| Compound | Symmetry | Case | Theory | Remark | Estimated E$_{abs}$ (Ce³⁺, lowest 4f→5d) [eV] |
|---|---|---|---|---|---|
| NaLi2SrCaPN4 | P21 | - | r2SCAN+U ΔSCF, scaled to measurement | - | 1.97 |
| sodium yttrium pyrophosphate | P2_1/m | - | r2SCAN+U ΔSCF, scaled to measurement | in a strongly distorted host | 4.02 |
| CsGdI4 | Pbcm | - | PBEsol ΔSCF, scaled to measurement | - | 3.27 |
| Ba$_3$CaBe$_4$(CN$_2$)$_2$N$_4$ | P4/nbm | site: Ba1 | PBEsol ΔSCF, scaled to measurement | - | 2.64 |